r2SCAN meta-GGA run on LaPd9Bi2 [P4/mmm] finished: interband ε2 (0.5 eV) = 49, interband ε2 (0.75 eV) = 55, interband ε2 (1 eV) = 36, interband ε2 (1.25 eV) = 31, interband ε2 (1.5 eV) = 27, interband ε2 (2 eV) = 27
vdW-DF3-opt1 run on cubic ScPtCuZn [F-43m] finished: volume = 15.0 Å³/atom
r²SCAN+U run on orthoferrite SmFeO3 [Pnma] (remark: 4f moments left out) finished: log moment slope with log volume = 0.12, hydrostatic bulk modulus = 190 GPa; vs experiment: bulk modulus = 183 GPa (orthorhombic perovskite, powder, synchrotron XRD in diamond anvil cell)
r²SCAN+rVV10 run on orthorhombic Na3BaSr2BiAs2 [Amm2] finished: nearest neighbours (Na–As) = 3.00 Å, nearest neighbours (Na–Bi) = 3.08 Å, nearest neighbours (Sr–As) = 3.34 Å, nearest neighbours (Ba–As) = 3.42 Å
r²SCAN with spin–orbit coupling run on orthorhombic Rb2CuCrS4 [Fddd] finished: orbital moments (spins along c, Cu) = 0.007 μB, orbital moments (spins along c, Cr) = -0.014 μB, orbital moments (spins along b, Cu) = 0.009 μB, orbital moments (spins along b, Cr) = -0.018 μB
r²SCAN with HSE06 band edges run on MgZnS2 [Pmc21], Zn vacancy, in the growth that favours it most (remark: further charges may be stable) finished: formation energy with Fermi level in mid gap = 1.79 eV
r²SCAN+rVV10 run on BPO4(100) [I-4] covered by BiPO4(10-10) [P3_121] finished: shortest distance across = 1.42 Å
HSE06 hybrid DFT run on LiAg3Pt2O6 [C2/m] finished: computed band gap = 2.27 eV
the RPA on formation and cohesion (on r²SCAN's orbitals) run on scheelite-type CaMoO4 [I41/a] finished: cohesive energy by the RPA = 5.58 eV per atom, formation energy by the RPA = -2.63 eV per atom; vs experiment: formation enthalpy = -1541.4 kJ/mol (single crystal, 298 K)
BEEF-vdW run on Hg7Se6Te [R3m], at 1.5 GPa finished: computed band gap = 0.00 eV
r2SCAN meta-GGA run on tetragonal Zr6ZnGa [P4/mmm] finished: states at the Fermi level = 0.89 per eV per atom
r²SCAN+rVV10 run on Na3Ba3SbAs2 [P-62m] finished: energy above hull = 1 meV/atom, cohesive energy = 3.19 eV/atom, density = 4.44 g/cm³, formation energy with spin-orbit coupling = -1.077 eV/atom